Measured properties

formula & method & static permittivity \\
\hline
GdScO3 (P-3m1, along c) & experiment & 27 \\
Ta1.5Ni0.75Sn0.75O6 (P42/mnm) & experiment & 21.04 \\